Task: estimate the r2SCAN+rVV10 result for K2Ti2Se5 [C2/c].
Answer: atomic volume 26.9 Å³ per atom

Task: estimate the r²SCAN result for LuZrSb [I4/mmm].
Answer: atomic volume 24.4 Å³ per atom

Q: What does r²SCAN give for LaCu4Al [Cmmm]?
A: The atomic volume is 16.2 Å³ per atom.

Q: What does WC give for Si2GeSn [P3m1] (-2% biaxial strain in the (10-10) plane)?
A: The atomic volume is 23.8 Å³ per atom.

Task: estimate the r2SCAN+U result for tavorite lithium nickel fluorosulfate.
Answer: atomic volume 10.8 Å³ per atom

Task: estimate the HISS result for HfRuRhGa [F-43m].
Answer: atomic volume 14.9 Å³ per atom

Q: What does LDA give for SnS2O6 [P-3m1]?
A: The atomic volume is 14.2 Å³ per atom.

Q: What does HSEsol give for In32Sn7TeS32 [R3]?
A: The atomic volume is 26.4 Å³ per atom.

Q: What does r2SCAN+U give for SrCaMnGaO5 [C2]?
A: The atomic volume is 12.8 Å³ per atom.

Q: What does HSE give for zinc orthogermanate (Zn2GeO4) [R-3]?
A: The atomic volume is 13.4 Å³ per atom.
Experiment gives it a volume of 13.41 Å³/atom (diffraction).

Q: What does LDA give for ZrFe3Co2 [Imm2]?
A: The atomic volume is 11.9 Å³ per atom.

Q: What does r2SCAN+rVV10 give for Mg3H4O [P-3m1]?
A: The atomic volume is 10.5 Å³ per atom.